DFT results

compound; symmetry; case; lab value; functional; remark; result
Fe₂Rh; I4/mmm; -; -; DFT-r2SCAN; -; "largest atomic moment 3.14 μB; magnetisation 2.12 T; size of the spin polarisation at Fermi level 55 %; lead of parallel spins over the best other order 158 meV per magnetic atom"
interface between Pt₂Ge and ZnSe(001); -; -; -; DFT-r2SCAN; -; interface energy 1.10 J/m²
monoclinic ZrO2; P21/c; Al on Zr's site next to Ca on Zr's site; -; DFT-HSE06; -; "binding energy (positive if they attract) (Fermi level at mid-gap) 0.02 eV; binding energy (positive if they attract) (Fermi level at the conduction band's bottom) 0.02 eV"
Ti₂VO₄; C2/m; -; -; r2SCAN+U; -; bulk modulus 148 GPa
Ag₂PdF₅; C2/c; -; -; DFT-r2SCAN; -; calculated least direct gap 1.13 eV
IrSnSe; P2₁/c; -; -; DFT-PBEsol; -; volume 20.0 Å³/atom
MnN₄H₈Cl₂ (dichlorobis(hydrazine)manganese(II)); C2/m; -; -; r2SCAN+rVV10; -; "vibrational free energy (50 K) 214 meV/atom; vibrational free energy (100 K) 212 meV/atom; vibrational free energy (200 K) 205 meV/atom; vibrational free energy (298 K) 193 meV/atom; vibrational free energy (600 K) 133 meV/atom; vibrational free energy (1000 K) 15 meV/atom"
MnP-type nickel monogermanide; -; -; -; DFT-r2SCAN; -; "mean linear thermal expansion (100 K) 7.3 ppm/K; mean linear thermal expansion (200 K) 11.1 ppm/K; mean linear thermal expansion (300 K) 12.1 ppm/K; mean linear thermal expansion (400 K) 12.6 ppm/K; mean linear thermal expansion (500 K) 12.8 ppm/K; mean linear thermal expansion (700 K) 13.0 ppm/K"
AuZnAl₄; P4/mmm; -; -; DFT-r2SCAN; -; "elastic constant (C11) 163 GPa; elastic constant (C12) 53.4 GPa; elastic constant (C13) 78.3 GPa; elastic constant (C33) 146 GPa; elastic constant (C44) 73.0 GPa; elastic constant (C66) 36.6 GPa"
Y₄ZnInO; Cmcm; -; -; DFT-r2SCAN; -; volume 24.0 Å³/atom
MnPt12Zn3; P4/mmm; -; -; DFT-r2SCAN; -; "resistivity times mean free path along worst axis 11.3 ×10⁻¹⁶ Ω m²; spin polarisation of current -4 %"
Pd₃Pt₄Cu₂; C2/m; -; -; DFT-r2SCAN; -; "magnetisation 0.049 T; spin polarisation at Fermi level -8 %"
SrCrO₄ (strontium chromate(VI)); P2₁/c; -; field gradient asymmetry 0.33 (for Sr, by nuclear magnetic resonance), quadrupole coupling 35 MHz (for Sr, for ⁸⁷Sr, by nuclear magnetic resonance); DFT-r2SCAN; -; "field gradient Vzz (Sr) 5.27 ×10²¹ V/m²; field gradient's asymmetry (Sr) 0.30; quadrupole coupling size (Sr) 38.8 MHz; highest NQR line (Sr) 6.43 MHz; field gradient Vzz (Cr) 1.57 ×10²¹ V/m²; field gradient's asymmetry (Cr) 0.93"
Be2SeS; P-4m2; -; -; DFT-r2SCAN; -; "energy above hull 16 meV/atom; cohesive energy 4.33 eV/atom; density 3.40 g/cm³"
AgCoO2; P63/mmc; C on O's site, site 4f at 1/3 2/3 0.16; -; r2SCAN with HSE06 band edges; further charges may be stable; emission width at 300 K (hole capture at charge -1) 0.26 eV
ZnSnP2O7; P-1; -; -; DFT-r2SCAN; -; "hole Frohlich coupling 4.45; hole polaron binding 261 meV; hole polaron mass 5.4 m_e; mean longitudinal polar phonon 55 meV"
La₅SiTe₄; I4/m; -; -; r2SCAN+rVV10; -; states at Fermi level with spin-orbit coupling 0.54 per eV per atom
MgAg4In; C2/m; -; -; DFT-r2SCAN; -; "elastic constant (C44) 43.8 GPa; elastic constant (C55) 4.6 GPa; elastic constant (C66) 44.3 GPa; elastic constant (C15) 11.4 GPa; elastic constant (C25) -8.7 GPa; elastic constant (C35) -4.2 GPa"
Ca2GaGe2; P4/mbm; -; -; DFT-r2SCAN; -; "elastic constant (C11) 75.0 GPa; elastic constant (C12) 48.8 GPa; elastic constant (C13) 24.2 GPa; elastic constant (C33) 131 GPa; elastic constant (C44) 47.2 GPa; elastic constant (C66) 41.8 GPa"
MgBeZn₂Te₄; P3m1; -; -; DFT-HSE06; -; "calculated smallest direct gap 2.584 eV; hole mass (harmonic mean over directions) 0.356 m_e"
Y2(CO3)2(C2O4)·2H2O; Cmcm; -; -; r2SCAN+rVV10; -; "energy above hull 4 meV/atom; cohesive energy 5.72 eV/atom; density 2.54 g/cm³"
Sr2CrPaS6; P21/c; -; -; DFT-r2SCAN; -; "electron density of states mass 8.9 m_e; effective density of conduction states at 300 K 6.6e+20 per cm³; distance to the next conduction band of its spin 0.02 eV; hole mass 2.6 m_e; hole density of states mass 3.8 m_e; effective density of valence states at 300 K 1.8e+20 per cm³"
LaPd2Sn2; P21/m; -; -; DFT-r2SCAN; -; "nearest neighbours (Pd–Sn) 2.62 Å; nearest neighbours (La–Pd) 3.29 Å"
CoSc₂O₄; Fd3̄m; -; -; r2SCAN+U; -; bulk modulus 165 GPa
In₂Ga₄Sn; Cmmm; -; -; DFT-r2SCAN; -; "width of hyperbolic range 0.00 eV; mean interband ε2 from 800 to 2500 nm 109"
Ba6Te3Se2S; C2/m; -; -; r2SCAN+rVV10; -; "electron mass (along b) 0.40 m_e; electron mass (at 27° from the normal to the ab plane) 0.41 m_e; electron mass (at 5° from [10−1]) 0.42 m_e"
anatase titanium(IV) oxide; I4₁/amd; +2.25% [001]/[100] shear strain; unstrained TiO2 (anatase, I41/amd): electron mass 1 m_e (single crystal); optB88-vdW; -; electron effective mass 0.59 m_e
NiAlGe; F4̄3m; -; -; DFT-r2SCAN; -; formation energy -0.42 eV/atom
Ca₄Ir₇Sb₆; Im3̄m; -; -; PBEsol+SOC; -; "plasma energy 1.9 eV; root mean square Fermi speed 0.23 ×10⁶ m/s; states of both spins at Fermi level 0.49 per eV per atom; electron phonon coupling lambda 0.39; transport electron phonon coupling 0.36; phonon energy below which half of the transport coupling lies 13 meV"
ordered Cs₀.₂₅Rb₀.₂₅Na₀.₅I; P2/m; -; -; r2SCAN shifted to the HSE06 gap+SOC; -; "refractive index at long wavelengths 1.78; electronic permittivity 3.17; refractive index at 589 nm 1.83; birefringence at long wavelengths 0.014; birefringence at 589 nm 0.016; Abbe number 25"
NaLi₂BO₃; P2₁/c; -; -; DFT-r2SCAN; -; "electrons per atom (filled shells, B 2p) 1.1; band centre from the valence band top (filled shells, B 2p) -4.15 eV; electrons per atom (filled shells, O 2p) 5.2; band centre from the valence band top (filled shells, O 2p) -2.44 eV"
antifluorite sodium monoxide; -; -; volume 14.25 Å³/atom (diffraction); PBE0; -; volume 13.9 Å³/atom